| compound | symmetry | theory | result | lab value |
|---|---|---|---|---|
| Co1 Ir1 Mn1 Sn1 | F-43m, cubic | DFT-r2SCAN | B$_{0}$ 184 GPa | - |
| S4 Sn1 Y2 | C2/m, monoclinic | r2SCAN+rVV10 | shear modulus 26.1 GPa; modulus of elasticity in tension 67.2 GPa; Poisson's ratio ν 0.29; calculated density 3.86 g cm⁻³; bulk modulus 51.0 GPa; Ranganathan–Ostoja-Starzewski anisotropy index 0.30 | - |
| Ga5 Mg1 Zn2 | Immm, orthorhombic | DFT-r2SCAN | reflectivity for light of wavelength 450 nm 81 %; reflectivity for light of wavelength 550 nm 82 %; reflectivity for light of wavelength 633 nm 82 %; reflectivity for light of wavelength 650 nm 81 % | - |
| Cl4 F2 Ga2 Hf1 | C2/m, monoclinic | r2SCAN + SOC | valence-band spin splitting Δ$_{v}$ 0.00 meV; linear spin-splitting coefficient for holes 0.00 eV Å; energy separation of the spin-split conduction bands 0.00 meV; spin-splitting strength α in the conduction band 0.00 eV Å | - |
| Pb2 Se1 Te1 | I-42d, tetragonal | DFT-HSE06 | calculated direct gap E$_{g}$,dir 1.005 eV | PbSe0.5Te0.5 (alloy, Fm-3m): band gap 0.3 eV (300 K, optical gap) |
| Ni1 W1 | P2$_{1}$/m, monoclinic | DFT-r2SCAN | nearest-neighbour spacing d(Ni–Ni) 2.47 Å; W–Ni nearest-neighbor distance 2.58 Å | - |
| Sr2P7Cl | C2/c | DFT-HSE06 | calculated band gap E$_{g}$ 2.65 eV | - |
| CaLaRh5As2 | P4/mmm | DFT-r2SCAN | unscreened Drude plasma energy 3.80 eV; smallest eigenvalue of the unscreened plasma frequency tensor 3.50 eV; position of the lowest plasmon resonance 12.10 eV; plasmonic quality factor −ε$_{1}$/ε$_{2}$ at 633 nm 0.39; solar absorptance α$_{s}$ (opaque) 40 %; daylight transmittance of a 10 nm film 28 % | - |